{"compound": "Y3Ru2Ga4", "space_group": "C2/m, #12", "method": "r2SCAN", "minimum ruthenium–gallium bond distance d_min [angstrom]": 2.44, "minimum yttrium–ruthenium bond distance d_min [angstrom]": 3.01, "minimum yttrium–gallium bond distance d_min [angstrom]": 3.03}
{"compound": "Sr2Pd2ZnAl", "space_group": "Ibam, #72", "method": "r2SCAN", "EFG tensor eigenvalue Vzz for Sr [×10²¹ V/m²]": 1.94, "asymmetry parameter of the electric field gradient at Sr": 0.05, "size of the Sr NMR quadrupolar coupling CQ [MHz]": 14.3, "frequency of the uppermost Sr NQR line [MHz]": 2.38, "EFG tensor eigenvalue Vzz for Pd [×10²¹ V/m²]": -1.93, "asymmetry parameter of the electric field gradient at Pd": 0.05}
{"compound": "RhSn2", "space_group": "I4/mcm, #140", "method": "BLYP", "computed band-gap energy [eV]": 0.00, "measured": "band gap 0 eV (C16, a metal, no gap)"}
{"compound": "non-crystalline N40W10Zr50", "method": "r2SCAN", "remark": "a learned potential made the glass; some cells are partly ordered; not converged", "300 K thermopower [μV/K]": -1.1}
{"compound": "wurtzite ZnO", "space_group": "P63mc", "method": "PBEsol", "remark": "without LO-TO splitting", "ω_max(Γ) [cm-1]": 530, "measured": "highest zone-centre phonon 551.7 cm⁻¹ (single crystal, 10 K, inelastic neutron scattering)"}
{"compound": "MnSn2O6", "space_group": "P42/mnm", "method": "r²SCAN+U", "shear elastic modulus [GPa]": 107, "elastic modulus [GPa]": 275, "ν": 0.29, "density [g/cm3]": 6.43, "bulk modulus of elasticity [GPa]": 213, "elastic anisotropy index Aᵁ": 1.6}
{"compound": "full-Heusler Co2TiSn", "method": "PBEsol", "spin-resolved plasma frequency (majority channel) [eV]": 2.7, "majority-spin DOS at EF [per eV per atom]": 0.25, "majority-spin electron–phonon coupling constant λ": 0.21, "λtr (majority spin)": 0.24}
{"compound": "La4Co3FeO12", "space_group": "P-1, #2", "method": "r²SCAN+U and HSE06", "static dielectric constant ε0": 26.7}
{"compound": "Y3AsSe2", "space_group": "Immm", "method": "PBEsol with the coupling to phonons", "electronic heat capacity coefficient γel [mJ/(mol K²)]": 7.79}
{"compound": "K(110)–ZrO2(001) (baddeleyite type) interface", "method": "r²SCAN+rVV10 with HSE06 band edges", "barrier height ΦBn [eV]": 0.44}
{"compound": "In2HfCl2Br4(001) surface", "space_group": "C2/m, #12", "system": "t_film = 17.9 Å", "method": "PBEsol", "surface energy σ [J m⁻²]": 0.05}
{"compound": "Sr5CaSi2O10", "space_group": "P4cc, #103", "method": "HSE06", "computed direct band gap [eV]": 5.28, "density [g/cm3]": 4.29, "E_compound − E_competing phases [meV/atom]": 28}